Within r2SCAN, BaAg2Ge2 (I4/mmm, no. 139) is found to have a magnetic moment of 0.00 μB per atom.
Within r2SCAN, MgNi2O3 (Fm-3m, no. 225) is found to have a magnetic moment of 0.00 μB per atom.
Within PBEsol, MnGeP2 (I-42d) (remark: in its own antiferromagnetic order) is found to have a magnetic moment of 0.00 μB per atom.
Within r2SCAN, Pt9Al (P-1, no. 2) is found to have a magnetic moment of 0.00 μB per atom.
Ba2NiPt4Ge3 (P-4m2, no. 115) was studied in r2SCAN, where its magnetic moment equals 0.00 μB per atom.
Rb24Pb7SbF48 (P1, no. 1) was studied in r2SCAN (remark: the magnetic order is undecided), where its magnetic moment equals 0.01 μB per atom.
Ta5C3 (Cm, no. 8) was studied in r2SCAN, where its magnetic moment equals 0.00 μB per atom.
Ti5S8 (C2/m) was studied in r2SCAN, where its magnetic moment equals 0.00 μB per atom.
MnPtAuZn (I-4m2) was studied in r2SCAN, where its magnetic moment equals 0.00 μB per atom.
YMnFeGe2 (I-4m2, no. 119) was studied in r2SCAN, where its magnetic moment equals 0.00 μB per atom.
LaYbTiN3 (C2/c, no. 15) was studied in r2SCAN, where its magnetic moment equals 0.00 μB per atom.
Ag5BiO4 (P21/c, no. 14) was studied in HSE06, where its magnetic moment equals 0.00 μB per atom.
Within r2SCAN+rVV10, Y3AsSe2 (Immm, no. 71) is found to have a magnetic moment of 0.00 μB per atom.
Co15Ni2Sn (Cmcm, no. 63) was studied in r2SCAN (remark: the magnetic order is undecided), where its magnetic moment equals 1.58 μB per atom.
Ti6RhPd5 (Immm) was studied in r2SCAN, where its magnetic moment equals 0.00 μB per atom.
Within r2SCAN, Sc2HfN2 (R-3m, no. 166) is found to have a magnetic moment of 0.00 μB per atom.
CrRuFeGa (F-43m, no. 216) was studied in LDA, where its magnetic moment equals 0.25 μB per atom.
Cs2LiMnBr6 (P-3m1) was studied in r2SCAN+U+rVV10, where its magnetic moment equals 0.40 μB per atom.
Ni5Cu3 (R-3m, no. 166) was studied in r2SCAN, where its magnetic moment equals 0.34 μB per atom.
La3Si2 (Immm, no. 71) was studied in r2SCAN, where its magnetic moment equals 0.20 μB per atom.
Ce3Au3Sb4 (I-43d, no. 220) was studied in r2SCAN+rVV10, where its magnetic moment equals 0.10 μB per atom.
Sr2RuC18H18Br6 (P-3, no. 147) was studied in r2SCAN+rVV10, where its magnetic moment equals 0.00 μB per atom.
Within r2SCAN+U, SrMnF5 (C2/c) is found to have a magnetic moment of 0.00 μB per atom.
MnIr8 (I4/mmm, no. 139) was studied in r2SCAN, where its magnetic moment equals 0.14 μB per atom.
Within r2SCAN, Ba2Sb2Te5 (I4/mmm, no. 139) is found to have a magnetic moment of 0.00 μB per atom.
Hf2Fe3Ge (P63/mmc, no. 194) was studied in r2SCAN, where its magnetic moment equals 0.76 μB per atom.
Within r2SCAN, SrFeO2 (Cmcm, no. 63) is found to have a magnetic moment of 0.00 μB per atom.
PtTi3Se6 (R-3, no. 148) was studied in r2SCAN, where its magnetic moment equals 0.00 μB per atom.
Within r2SCAN+U, β-Fe2O3 is found to have a magnetic moment of 0.00 μB per atom. In the lab, Fe2O3 (maghemite) shows a saturation moment per atom of 0.476 μB (powder).
Within TPSS, cubic perovskite BaFeO3 is found to have a magnetic moment of 0.71 μB per atom. In the lab, it shows a saturation moment per atom of 0.7 μB (cubic perovskite, powder, in a saturating field, magnetisation).
InNiF6 (R-3, no. 148) (ε_[0001] = +3%, uniaxial) was studied in HSE06 (remark: doubtful: the run may have ended in a false, metastable or unconverged electronic or spin state), where its magnetic moment equals 0.12 μB per atom.
Within PBEsol, Cu3InFe2S6 (C2, no. 5) (remark: not the ground state) is found to have a magnetic moment of 0.59 μB per atom.